## LiAlSiO4 (Pc)
r2SCAN results
V/N: 12 Å3/atom
measured: LiAlSiO4 (Pna21): volume 11.54 Å³/atom (diffraction)

## FePd6Sb (P4/mmm, tetragonal)
r2SCAN results
V/N: 15 Å3/atom

## Mg3Si2S6 (P-31c, trigonal)
HSE06 results
V/N: 20 Å3/atom

## AuSnBi (F-43m)
rVV10 results
V/N: 29 Å3/atom

## TaCo2Ru (P4/mmm)
PBEsol results
V/N: 13 Å3/atom

## Al1−xRhx (x = 0.254) (Fm-3m, cubic), random alloy
r2SCAN results
V/N: 15 Å3/atom

## Nb3Co2PtSi3 (P3m1, trigonal)
SevenNet-l3i5 (machine-learned potential) results
V/N: 16 Å3/atom

## Sn3Te2Se (R32, rhombohedral)
HISS results
V/N: 30 Å3/atom

## CuSi2O5 (Pnma, orthorhombic)
HSE06 results
V/N: 18 Å3/atom

## C54 TiGe2 (Fddd), +0.5% biaxial strain in the (001) plane
HSE06 results
V/N: 16 Å3/atom
measured: unstrained TiGe2 (Fddd): volume 15.97 Å³/atom (diffraction)

## VCo3Al2 (P4/mmm, tetragonal)
HISS results
remark: doubtful
V/N: 12 Å3/atom

## Sn3O4 (P21/c, monoclinic)
rev-vdW-DF2 results
V/N: 17 Å3/atom

## Lu12Zr11PO41N (Cm, monoclinic)
r2SCAN results
V/N: 15 Å3/atom

## 3R-WSe2 (R3m, rhombohedral)
GFN1-xTB (tight binding) results
remark: doubtful: it relaxed to a cell whose proportions differ from the given one's by over 8%
V/N: 19 Å3/atom
measured: WSe2 (P63/mmc): volume 20.15 Å³/atom (diffraction)

## Ti4SnSb2 (I-42d, tetragonal)
r2SCAN results
V/N: 20 Å3/atom

## CoPtAs (P4/nmm)
r2SCAN results
V/N: 14 Å3/atom

## C34H20F4O2 (P-1), at 6 GPa
HSE06+D3(BJ) results
V/N: 8 Å3/atom
measured: C34H20F4O2 (P-1) at ambient pressure: volume 10.09 Å³/atom (93 K, diffraction)

## Sr4TaV3O12 (Im-3m)
r2SCAN results
V/N: 12 Å3/atom

## Sc4La3BiO12 (P1, triclinic)
MACE-MPA-0 (machine-learned potential) results
V/N: 14 Å3/atom

## CoPdSn4 (P4/mmm, tetragonal)
LDA results
V/N: 20 Å3/atom

## antiperovskite Er3TlC
r2SCAN results
V/N: 23 Å3/atom

## Zr4Co2In3Ga2 (P2/m, monoclinic)
r2SCAN results
V/N: 19 Å3/atom

## TaMo2C2 (Cmcm)
r2SCAN results
V/N: 12 Å3/atom

## C2H3Cd2N3O5S (C2/c)
r2SCAN+rVV10 results
V/N: 11 Å3/atom
measured: volume 11.53 Å³/atom (298 K, diffraction)